Simulation summary

Formula; Symmetry; System; Functional; Calculated VBM–CBM gap [eV]; observed
orthorhombic Co1 Zr3; Cmcm; under +2.25% shear between [010] and [001]; HSE03; 0.00; -
Mg2HgZn3Se6; P3m1; on the lattice of Mg2HgZn3S6; r2SCAN-L; 1.17; -
triclinic Ge1 O8 Pb5; P-1; (001) biaxial strain, ε = -2%; vdW-DF-cx; 2.30; -
cristobalite-type BAsO₄; -; -; r2SCAN; 5.52; -
monoclinic Al1 Fe3 I4 Y4; Cm; -; rev-vdW-DF2; 0.00; -
rhombohedral Au1 Bi2 Pd3 Sb6(0001); R-3; film 11.1 angstroms in thickness; HSE06; 0.00; -
tetragonal Fe3 Ge1 O4; I-42m; in the unit cell of Cu₃GeO₄; HSE06; 0.00; -
monoclinic Hf1 O6 Sr2 Zr1; C2/m; -; HSE06; 5.38; -
monoclinic GeP; C2/m; at the r2SCAN+rVV10 geometry; G0W0 from HSE06; 1.33; band gap 0.9 eV
monoclinic Au3 Cu1 Ni6 Zn2; C2/m; -; mBEEF; 0.00; -
Rb2CuTaTe4; Fddd; -; HSE06; 2.09; -
TlEuCl3; Cmcm; -; HSE06; 2.46; -